Ga4GeSiTe2 [I-4] by DFT-r2SCAN → r2SCAN electronic dielectric constant 12.95
indium triphosphide (InP3) [R-3m] by DFT-PBE → net magnetization 0.0 μB/atom
SiHClF2 [Cmc2_1] by optB86b-vdW → ρ 1.85 g/cm³, E_hull (compound itself excluded from the hull) 6 meV per atom
ScNi [Pm-3m], at 8 GPa by DFT-PBEsol → bulk modulus 150 GPa
3R-MoS2 [R3m], sheet, 1 layer by DFT (LDA) → cleavage energy 0.2 J m-2
PbAs [Fm-3m] by DFT-r2SCAN → V/N 26 Å^3/atom
HfTaCN [P3m1] by revPBE → formation energy -1.0 eV per atom
perovskite potassium vanadium trifluoride [Pm-3m] by MACE-MPA-0+D3(BJ) (machine-learned potential) (remark: not the ground state) → lowest q = 0 optical phonon frequency ν_opt (minus sign if imaginary) 95.12 cm⁻¹
Ba2CaP2 [Ibam] by DFT-r2SCAN → electron Fröhlich coupling constant α 1.54, binding energy of the large electron polaron 35.3 meV, Fröhlich polaron coupling constant α_h of valence-band holes 1.72, large hole polaron binding energy 39.5 meV, high-frequency dielectric constant ε_∞ used in the polaron model 7.06, ε_static (polaron model input) 29.7
RbVB2O6 [P2_1/c] by DFT-r2SCAN → ρ 2.74 g/cm³, E_hull (compound itself excluded from the hull) 53 meV per atom, cohesive energy per atom 5.97 eV per atom
rock-salt ZnO [Fm-3m] by MACE-MPA-0 (machine-learned potential) → arithmetic mean of the Voigt and Reuss shear moduli 67.04 GPa, isotropic Young's modulus in the Voigt–Reuss–Hill (VRH) scheme 179.2 GPa, single-crystal elastic constant C11 241.7 GPa, single-crystal elastic constant C12 153.1 GPa, single-crystal elastic constant C44 88.50 GPa, Poisson's ratio (Voigt–Reuss–Hill average) 0.337; vs expt.: ZnO (P63mc): Poisson's ratio 0.348 (ceramic, 298 K, 1.8% porosity); ZnO (hexagonal, P63mc): Young's modulus 122 GPa (polycrystal, 293 K); ZnO (zincite, P63mc): shear modulus 46.8 GPa (single crystal, 298 K)
dibarium stannate (Ba2SnO4) [Pbam], In_{Sn}, 1 in 4 by DFT-r2SCAN (remark: doubtful: the moment doesn't fit the electron count, so bands are partly filled on this k-mesh) → total spin magnetic moment of the cell 0.777 μ_B, highest spin moment of any atom 0.126 μ_B
HfSiC2 [P3m1], -1.6% uniaxial strain along [1-100] by LDA (VWN) → calculated lowest direct bandgap 1.125 eV
titanium trisulphide (TiS3) [P2_1/m] by DD-r2SCANH → calculated band-gap energy 1.1 eV; vs expt.: band gap 1.0 eV
Y3Sc6Tl2PbC3 [P4/mmm], wavelength: 633, thickness: 10 by r2SCAN, for the best-conducting or the mean polarisation (remark: above a zero of ε1 at 0.36 eV that is too damped to count) → lowest plasmon energy for the electric field along the most conductive direction or averaged over directions 13.68 eV
L11 PtCu, +3% biaxial strain in the (0001) plane by DFT-r2SCAN (remark: without LO-TO splitting) → maximum zone-center phonon frequency (no LO-TO splitting) 242 cm⁻¹